Computed values

| compound | symmetry | system | theory | remark | result | measured |
|---|---|---|---|---|---|---|
| rhombohedral Bi2Se3 | No. 166 | Se vacancy defect, site 6c at 0 0 0.21 | r2SCAN+rVV10 with HSE06 band edges | further charges may be stable | transition level above valence band (+2/0) 0.53 eV; transition level below conduction band (+2/0) 0.29 eV | - |
| rhombohedral TlIn2AcBr6 | No. 146 | - | r2SCAN+rVV10 | - | volume 36 Å³ per atom | - |
| monoclinic C14H12BBrN2O2 | No. 12 | - | HSE06 hybrid DFT | - | calculated least direct gap 3.65 eV; calculated band gap with spin-orbit coupling 3.64 eV | - |
| monoclinic In4N3P | No. 6 | N-site C (site 2 of 3), 1 in 12 | BEEF-vdW | doubtful | net spin moment of the cell 0.178 μB; largest spin moment on one atom 0.019 μB | - |
| tetragonal TiTa2Nb3 | No. 123 | -1.5% uniaxial strain along [110] | r2SCAN meta-GGA | - | lattice constant a 3.290 Å; lattice constant c 9.876 Å; density 10.70 g/cm³; mean distance to the nearest neighbour 2.817 Å; shortest distance from Nb to its first shell of neighbours 2.808 Å; longest distance from Nb to its first shell of neighbours 2.886 Å | - |
| YAgTe2 | P-421m | self-trapped hole | r2SCAN+rVV10 | no self-trapped carrier was found | trapping energy 0.00 eV | - |
| orthorhombic TiAu4In | No. 47 | - | r2SCAN with spin–orbit coupling | - | spin magnetisation 0.09 T | - |
| cubic ZnCo2Se4 | No. 227 | - | r2SCAN+rVV10 | - | shear modulus 50 GPa; Young's modulus 128 GPa | - |
| monoclinic NaNd2OsO6 | No. 14 | (010) slab, terminated by O over O and Nd, from the bulk band edges | HSE06 hybrid DFT | 4f levels left out | surface electron affinity 3.1 eV | - |
| monoclinic NaSr2AcS4 | No. 10 | - | r2SCAN+rVV10 shifted to the HSE06 gap | - | refractive index at long wavelengths 2.12; electronic permittivity 4.51; refractive index at 589 nm 2.21; birefringence at long wavelengths 0.046; birefringence at 589 nm 0.053; Abbe number 16 | - |
| amorphous Ta55Al45 oxide | - | - | r2SCAN+rVV10 | a learned potential made the glass | Cahill-Pohl minimum thermal conductivity at 300 K 0.92 W/(m K); Cahill-Pohl minimum thermal conductivity at high temperature 1.0 W/(m K); longitudinal speed of sound 4.72 km/s; transverse speed of sound 2.65 km/s | - |
| huntite-type TmAl3(BO3)4 | - | - | r2SCAN meta-GGA | - | volume 9 Å³ per atom | volume = 8.96 Å³/atom (293 K, diffraction) |
| orthorhombic MgSiN2 | Pna21 | - | derived from AMSET without the carriers' screening of phonons (r2SCAN's bands fitted to HSE06's, with spin-orbit coupling), and from the phonons' Boltzmann equation (r2SCAN+rVV10) | - | peak figure of merit with holes at 600 K for the lattice scaled from 300 K 0.0129 | - |
| triclinic MgRu2O5 | No. 2 | - | r2SCAN meta-GGA | - | largest atomic moment 1.09 μB; magnetisation 0.00 T | - |
| amorphous Sn57In20Ga14Al9 oxide | - | - | r2SCAN+rVV10 | a learned potential made the glass | harmonic heat capacity (100 K) 0.162 J/(g K); harmonic heat capacity (150 K) 0.245 J/(g K); harmonic heat capacity (200 K) 0.310 J/(g K); harmonic heat capacity (250 K) 0.360 J/(g K); harmonic heat capacity (300 K) 0.396 J/(g K); harmonic heat capacity (400 K) 0.443 J/(g K) | - |
| triclinic K4ZnO3 | No. 2 | - | r2SCAN meta-GGA | - | elastic constant (C44) 14.9 GPa; elastic constant (C55) 17.6 GPa; elastic constant (C66) 9.3 GPa; elastic constant (C14) -1.1 GPa; elastic constant (C15) 2.4 GPa; elastic constant (C16) 0.2 GPa | - |
| cubic PdAu2Bi | No. 216 | - | r2SCAN meta-GGA | - | absorption of a small sphere in water (400 to 700 nm) 15 μm²/μm³; absorption of a small sphere in water (700 to 1350 nm) 4.8 μm²/μm³ | - |
| tetragonal CsFe2P4 | No. 139 | - | r2SCAN meta-GGA | - | volume 19 Å³ per atom | - |
| tetragonal LaBiOS2 | - | - | r2SCAN+rVV10 | - | volume 23 Å³ per atom | - |
| chalcopyrite CuGaSe2 | I-42d | interstitial Cu | r2SCAN with HSE06 band edges | - | transition level above valence band (+1/0) 1.34 eV; transition level below conduction band (+1/0) 0.01 eV | - |
| petedunnite (CaZnSi2O6) | No. 15 | Zn-site Co | r2SCAN with HSE06 band edges | further charges may be stable | zero phonon line (hole capture at charge -1) 5.40 eV; relaxation energy (hole capture at charge -1) 1.22 eV; mean phonon energy (hole capture at charge -1) 67 meV; lower bound on the Huang Rhys factor (hole capture at charge -1) 18.2; classical barrier to nonradiative capture (hole capture at charge -1) 3.56 eV; emission peak if radiative (hole capture at charge -1) 4.18 eV | - |
| triclinic ScBiO3 | No. 2 | - | r2SCAN meta-GGA | - | density 6.841 g/cm³; mean distance to the nearest neighbour 2.115 Å; lattice constant a 6.479 Å; lattice constant b 6.850 Å; lattice constant c 7.374 Å; mean distance from the O site to its first shell of neighbours 2.270 Å | - |
| monoclinic RbPb3Cl7 | No. 12 | - | r2SCAN+rVV10 | - | electrons per atom (filled shells, Rb 4p) 6.0; band centre from the valence band top (filled shells, Rb 4p) -9.28 eV; electrons per atom (filled shells, Pb 6s) 2.0; band centre from the valence band top (filled shells, Pb 6s) -5.93 eV; electrons per atom (filled shells, Pb 6p) 1.2; electrons per atom (filled shells, Cl 3p) 5.5 | - |
| tetragonal NiPdZnAl | No. 99 | - | r2SCAN meta-GGA | - | elastic constant (C11) 196 GPa; elastic constant (C12) 154 GPa; elastic constant (C13) 156 GPa; elastic constant (C33) 184 GPa; elastic constant (C44) 103 GPa; elastic constant (C66) 97.1 GPa | - |